DFT results

TlCr2SbO6 (R-3) by r2SCAN+rVV10 => largest site-resolved magnetic moment 2.42 μ_B, saturation magnetisation μ_0M_s 0.00 T, energy advantage of parallel spin alignment over the best alternative arrangement -11 meV per magnetic atom
Cd₃HgSe₂S₂ (Pm, No. 6) by PBE => mixing enthalpy with respect to Pm Cd₃HgSe₄ and Pm Cd₃HgS₄ 4.055 meV atom⁻¹
cubic BAs (F-43m), -0.75% uniaxial strain along [110] by HSE06@PBE => calculated minimum direct energy gap 3.977 eV [experiment: unstrained BAs (F-43m): smallest direct gap 4.12 eV (298 K, ellipsometry)]
GeS (germanium(II) sulfide) (Pca2₁, No. 29) by vdW-DF3-opt2 => mass per unit volume 4.17 g/cm^3, E_compound − E_competing phases 33 meV atom⁻¹ [experiment: GeS (amorphous): density 3.31 g/cm³]
Pb3HgBr6 (P-3m1) by r2SCAN+rVV10 => mass per unit volume 6.17 g/cm^3, E_compound − E_competing phases 65 meV atom⁻¹, crystal binding energy relative to isolated atoms 2.78 eV per atom
ThSe₂ (thorium(IV) selenide) (P6̄2m, No. 189) by r2SCAN+rVV10 => magnetic moment 0.00 μ_B/atom
Ca3Rh(CN)3 (P63/m), temperature: 300 by Boltzmann equation in r2SCAN => r2SCAN BTE lattice thermal conductivity at 300 K, averaged over x, y and z 1.90 W/(m·K)
Sr₂Pb₂EuCu₃O₈ (P4/mmm, No. 123) by r2SCAN => mass per unit volume 7.63 g/cm^3, E_compound − E_competing phases 2 meV atom⁻¹, crystal binding energy relative to isolated atoms 4.68 eV per atom
greenockite (cadmium(II) sulfide) by LDA+U => bulk elastic modulus 68 GPa [experiment: bulk modulus 62 GPa (wurtzite, 298 K)]
Li₂TeO₃ (lithium tellurite) (C2/c, No. 15) by r2SCAN+rVV10 => mass per unit volume 3.99 g/cm^3, E_compound − E_competing phases -25 meV atom⁻¹, crystal binding energy relative to isolated atoms 4.18 eV per atom
TlIn₃S₅ (C2/m, No. 12) by r2SCAN+rVV10 => atomic volume 23.7 Å³ per atom [experiment: volume 23.56 Å³/atom (diffraction)]
Pt₂Al₃ (P3̄m1, No. 164), at a pressure of 20 GPa by r2SCAN => atomic volume 14.5 Å³ per atom